monoclinic YCrSnO6 (No. 9) was studied in r²SCAN+U, where its B_0 equals 150 GPa.
LiPtTe2 (P-3m1) was studied in r²SCAN+rVV10, where its B_0 equals 47 GPa.
Within PET-OMat-S (machine-learned potential), tetragonal Ti2Fe2Ir2AlGa (No. 115) (superlattice with 1/1 periodicity) is found to have a B_0 of 200 GPa.
Within r²SCAN+rVV10, AgInGa4Te8 (C2) is found to have a B_0 of 34 GPa.
Within r2SCAN, cubic BaSr3Au4 (No. 229) is found to have a B_0 of 42 GPa.
orthorhombic TaW4C5 (No. 38) was studied in r2SCAN, where its B_0 equals 382 GPa.
orthorhombic Au2AgIn (No. 59) was studied in r2SCAN, where its B_0 equals 112 GPa.
EuH2 (P63/mmc) was studied in r2SCAN, where its B_0 equals 50 GPa. In experiments on EuH2 (Pnma), the bulk modulus is 39.9 GPa (powder, compression in helium).
Within r²SCAN+rVV10, monoclinic C4H14F6N2O6P2U2 (No. 14) is found to have a B_0 of 45 GPa.
Within r2SCAN, orthorhombic Y2Cr3Si4 (No. 63) is found to have a B_0 of 101 GPa.
Within r2SCAN, tetragonal Sc5CSe4 (No. 87) is found to have a B_0 of 79 GPa.
hexagonal CaZn2 (No. 194) was studied in r2SCAN, where its B_0 equals 54 GPa.